First-principles data

compound  space group  case  experiment  theory  theoretical bandgap [eV]
tetragonal ordered Mg0.5Zn0.5O  P-4m2  -  Mg0.5Zn0.5O (alloy, P63mc): band gap = 4.5 eV (film)  PBEsol  1.91
K2S  Fm-3m  at 8 GPa  -  PBE  2.99
trigonal Li2PtI6 (lithium platinum iodide)  P-31m  -  -  r2SCAN+rVV10  0.53
cubic TiNiSi (titanium nickel silicide)  F-43m  -1.2% strain applied along the [001] axis  -  PBEsol  0.72
orthorhombic Ti2ClF5  Amm2  -  -  HSE06  2.79
KMgF3 fluoroperovskite  -  constrained to the RbMgF3 lattice  -  r2SCAN+D3(BJ)  7.93
tetragonal K2PdBr4 (potassium palladium bromide)  P4/mmm  -  optical gap = 1.82 eV (single crystal, 8 K, optical absorption)  r2SCAN  1.40
Heusler LiPd2Ge  Fm-3m  -  band gap = 0 eV (a metal, no gap)  PBE+SOC  0.00
Hf3Ge  Pm-3n  -  Hf3Ge (P42/n): band gap = 0 eV (metallic, no gap)  PBE  0.00
3R-WSe2  -  -  WSe2 (phase not stated): band gap = 1.2 eV (indirect, bulk, p-type)  HSE06  1.57
double perovskite Cs2AgInBr6  -  -  optical gap = 2.36 eV (powder, diffuse reflectance)  HSE06  1.36
BaPt4Se6  C2/m  -  -  HSE06  0.95
K2GeSiSe4  I-42m  -  -  HSE06  2.00
β-cristobalite SiO2  I-42d  -  SiO2 (phase not stated): band gap = 9.0 eV (indirect)  r2SCAN+D4  6.49
orthorhombic LuGe (lutetium germanide)  Cmcm  -  -  r2SCAN  0.00
rhombohedral Li4SrP2 (lithium strontium phosphide)  R-3m  -  -  PBEsol  0.88
lime (CaO)  -  -  band gap = 7.0 eV  B3LYP  5.66
diamond (C)  -  P = 12 GPa  C (diamond, Fd-3m) at ambient pressure: band gap = 5.5 eV (bulk)  PBEsol  4.08
rock-salt SrSe  Fm-3m  +6.75% shear strain between [001] and [110]  unstrained SrSe (NaCl type, Fm-3m): optical gap = 3.73 eV (300 K, absorption edge)  HSE06@PBE  2.91
D022 VPd3  -  (100) facet, 5.7-Å-thick slab  -  PBE+rVV10L  0.00
BaAgTeF  P4/nmm  -  -  r2SCAN  2.18
rock-salt ZrC  Fm-3m  P = 3 GPa  -  PBE  0.00
pyrochlore Bi2Ru2O7  -  -  -  r2SCAN  0.00
tetragonal K2LiNbO4 (potassium lithium niobium oxide)  I-4  -  -  HSE06  6.07
HfN  P63/mmc  (11-20) surface, 9.4 Å film  bulk HfN (Fm-3m): band gap = 0 eV (a metal, no gap)  PBEsol  0.00
zinc-blende CdS  -  P = 0.5 GPa  CdS (zincblende, F-43m) at ambient pressure: band gap = 2.4 eV (300 K, direct)  PBE0  2.90
TlCoMn3O8  R-3m  -  -  HSE06  2.78
hexagonal MgSnS2 (magnesium tin sulfide)  P-6m2  -  -  HSE03  0.30
tetragonal Ca2H2Te  I4/mmm  -  -  r2SCAN+rVV10  1.61
rhombohedral Rh2Ge3Te3  R-3  -  -  HSE06  0.72
Pt3Sn  I4/mmm  -  -  PBE  0.00
beta-SiC  -  (001) plane strained biaxially by -3.6%, remaining dimensions unchanged  unstrained SiC (β (cubic, diamond-type), F-43m): band gap = 2.2 eV  revTPSS  0.91